First-principles data

According to HSE06, Sr8AuBi5 (space group I-4) has a calculated E_gap of 1.03 eV.
At the HSE06 level, BiRhRuO6 (space group P42nm) shows a calculated min. direct gap of 0.80 eV.
At the r2SCAN+rVV10 level, CsNa2Bi (space group P-3m1) shows an E_above_hull of 5 meV atom⁻¹, an E_coh of 1.91 eV atom⁻¹, a calculated density of 4.22 g/cm3 and a ΔHf (incl. SOC) of -0.500 eV atom⁻¹.
According to r2SCAN, BaTiTeO6 (space group P-31c) has an E_above_hull of 0.0 meV atom⁻¹, an E_coh of 5.35 eV atom⁻¹, a calculated density of 4.98 g/cm3 and a ΔHf (incl. SOC) of -2.445 eV atom⁻¹.
According to r2SCAN+rVV10, NiVF6 (space group R-3) has a magnetization M of 0.00 μ_B/atom.
According to r2SCAN, L21 Co2HfAl has a frequency-pressure slope of the highest phonon mode of 3.2 cm-1/GPa, a Grueneisen coefficient of the highest-lying vibrational mode of 1.72, a γ_min for phonon modes with ω ≥ 50 cm-1 of 1.46 and a K of 162 GPa.
According to HSE06, Tb on Ag's site in Ag2MgGeS4 (space group I-4) (site 2c at 0 0.5 0.25) (remark: further charges may be stable; 4f levels left out) has a (2+/0) thermodynamic transition level above the valence band edge of 1.73 eV and a (2+/0) thermodynamic transition level below the conduction band edge of 0.70 eV.
According to r2SCAN, Fe2Co3Ge (space group P-3m1) has a magnetization M of 1.83 μ_B/atom.
At the PBEsol level, TiV2CrN4 (space group Cmmm) (remark: doubtful) shows a heat of formation of -1.15 eV atom⁻¹.
According to r2SCAN+rVV10, amorphous SnO2–In2O3 (71.8 mol% SnO2, 28.2 mol% In2O3) (remark: a learned potential made the glass) has a minimum thermal conductivity at 300 K (Cahill-Pohl model) of 0.95 W/mK, a high-temperature k_min from the Cahill model of 1.1 W/mK, a longitudinal sound velocity of 5.24 km/s and a transverse sound speed cT of 2.67 km/s.
At the r2SCAN+rVV10 shifted to the HSE06 gap level, GeSbS (space group Pnna) shows a calculated excess of the optical onset over the energy gap of 0.08 eV, a direct optical absorption onset E_onset at 10 μm⁻¹ of 2.31 eV, an α at 589 nm (direct transitions only) of 0.00 per μm and an ideal PCE at 0.5 μm absorber thickness (direct transitions only) of 19.3 %.
According to r2SCAN, Co7Pd (space group P-6m2) has a V/N of 11.3 A^3/atom.
According to r2SCAN, Fe4ZnC (space group C2/c) has a principal component of the electric field gradient at the zinc site of 2.29 ×10²¹ V/m², an asymmetry parameter of the electric field gradient at Zn of 0.46, a size of the Zn NMR quadrupolar coupling CQ of 6.76 MHz, a highest Zn NQR frequency of 1.95 MHz, a principal component of the electric field gradient at the carbon site of 0.39 ×10²¹ V/m² and an asymmetry parameter of the electric field gradient at C of 0.67.
At the r2SCAN level, karrooite (MgTi2O5) (temperature: 300, carriers: holes, doping: 19) shows an effective polar optical phonon energy of 83 meV and a longitudinal modulus M passed to AMSET of 284 GPa.
In the lab, MgSe (phase not stated) shows a cohesive energy of 662 kJ/mol (heats of formation). In the lab, MgSe (rock salt, Fm-3m) shows a density of 4.2 g/cm³. At the r2SCAN+rVV10 level, wurtzite MgSe (space group P63mc) shows an E_above_hull of 19 meV atom⁻¹, an E_coh of 3.71 eV atom⁻¹ and a calculated density of 3.29 g/cm3.
At the PBEsol level, Nb2Ag (space group Fmmm) shows a heat of formation of 0.07 eV atom⁻¹.
At the PBEsol+U+D3(BJ) level, Ag2CuF4 (space group Cmce) (+1% (001) biaxial strain, out-of-plane dimension fixed) shows a maximum local spin moment of 0.726 μ_B.
In the lab, MnS2 (Pa-3) shows a formation enthalpy of -224 kJ/mol (298 K). According to PBE, hauerite (MnS2) (space group Pa-3) has a heat of formation of -0.34 eV atom⁻¹.
According to r2SCAN+rVV10, AgIn5Se4S4 (space group P-42m) (600 K) has a κL along a in a single 100 nm grain of 0.86 W/mK, a b-axis lattice thermal conductivity of a single 100 nm grain of 0.86 W/mK and a single-grain lattice thermal conductivity κl (c axis, 100 nm grain) of 0.35 W/mK.
According to r2SCAN+rVV10, Y6SnTe3S2 (space group C2/m) has an interband ε2 at 0.5 eV of 22, an interband ε2 at 0.75 eV of 13, an interband ε2 at 1 eV of 7.3, an interband ε2 at 1.25 eV of 11, an interband ε2 at 1.5 eV of 11 and an interband ε2 at 2 eV of 8.0.
At the PET-OMat-S (machine-learned potential) level, ScTiGe (space group P4/nmm) shows a V/N of 18.7 A^3/atom.
As measured, LiSrBO3 (P21/c) has a = 6.476, b = 6.684 Å (diffraction, on the paper's own axes). According to LAK, LiSrBO3 (space group P21/c) has a lattice parameter along the a axis of 6.565 angstrom, a unit cell dimension b of 6.700 angstrom, a length of lattice vector c of 7.773 angstrom and a lattice angle β of 123.05 °.
According to r2SCAN+rVV10, In5Ga2Bi5 (space group C2/m) has an indium 5s density of states at the Fermi energy per eV per indium atom of 0.12, an indium 5p density of states at the Fermi energy per eV per indium atom of 0.25, a gallium 4s density of states at the Fermi energy per eV per gallium atom of 0.11, a gallium 4p density of states at the Fermi energy per eV per gallium atom of 0.29, a bismuth 6s density of states at the Fermi energy per eV per bismuth atom of 0.035 and a bismuth 6p density of states at the Fermi energy per eV per bismuth atom of 0.42.
At the r2SCAN level, Sb substituting for Ge in TiIrGe (space group P-6m2) (1 in 12) (remark: doubtful) shows an energy of substitution of 0.89 eV.